Simulation summary

| formula | space group | case | functional | result | observed |
|---|---|---|---|---|---|
| K3VS4 | Pnma | - | r2SCAN+rVV10 | volume 26.9 Å³/atom | volume 27.56 Å³/atom (diffraction) |
| SrHfAs₂ | R3m | - | r2SCAN+rVV10 | volume 24.6 Å³/atom | - |
| C₁₀H₁₁NO₃S | P1̄ | - | r2SCAN+rVV10 | hole mass (along b) 2.3 m_e; hole mass (at 27° from a) 18 m_e | - |
| Li₂Pb₂S₃ | C2/m | - | LC-ωPBE | computed smallest direct gap 5.940 eV; shear modulus (Hill average) 19.94 GPa; Young's modulus (Hill average) 48.96 GPa; Poisson's ratio (Hill average) 0.228; longitudinal speed of sound in a polycrystal 3.202 km/s; transverse speed of sound in a polycrystal 1.901 km/s | - |
| VCoGa₅ | P4/mmm | - | DFT-r2SCAN | electrons per atom (filled shells, Ga 4p) 2.2; band centre from the Fermi level (filled shells, Ga 4p) -4.47 eV | - |
| YMn₂Ge₂ | I4/mmm | - | DFT-r2SCAN | mean linear thermal expansion (100 K) 9.1 ppm/K; mean linear thermal expansion (200 K) 12.6 ppm/K; mean linear thermal expansion (300 K) 13.4 ppm/K; mean linear thermal expansion (400 K) 13.7 ppm/K; mean linear thermal expansion (500 K) 13.8 ppm/K; mean linear thermal expansion (700 K) 13.9 ppm/K | - |
| Ca2SnO4 | Pbam | - | DFT-HSE06 | computed band gap 4.53 eV | band gap 5.05 eV |
| Hf2W2C3 | C2/m | - | DFT-r2SCAN | plasma frequency 4.23 eV; rms Fermi velocity 4.94 ×10⁵ m/s; resistivity times mean free path 14.6 ×10⁻¹⁶ Ω m²; lowest plasma frequency 3.70 eV; highest plasma frequency 4.79 eV; resistivity times mean free path along best axis 11.7 ×10⁻¹⁶ Ω m² | - |
| Zr₄B₂BiS | P6̄m2 | spin-orbit: if heavy | the Boltzmann equation for a metal (r2SCAN, scaled by Ziman's formula, with PBEsol's spin-orbit correction) | phonon-limited resistivity at 77 K by Ziman's formula in r2SCAN, with any correction for spin-orbit coupling 4.47 μΩ cm | - |
| Y₂Sc₃In₂N₇ | R3m | - | mTASK | computed band gap 1.66 eV | - |
| Mg2Cd3S5 | Imm2 | -1% biaxial strain in the (100) plane | DFT-r2SCAN | lowest optical phonon at the zone centre (negative if imaginary) 42.62 cm⁻¹; mean electronic relative permittivity 4.700; long-wavelength refractive index (mean over directions) 2.168 | - |
| BaSr2Y6O12 | P-6 | at 600 K | DFT-r2SCAN | lattice thermal conductivity 1.8 W/(m K); isotopically pure lattice thermal conductivity 1.8 W/(m K); lattice thermal conductivity in 100 nm grains 1.6 W/(m K); lattice thermal diffusivity 0.67 mm²/s; isochoric heat capacity 2.63 MJ/(m³ K); heat capacity weighted anharmonic linewidth percent of frequency 7.6 | - |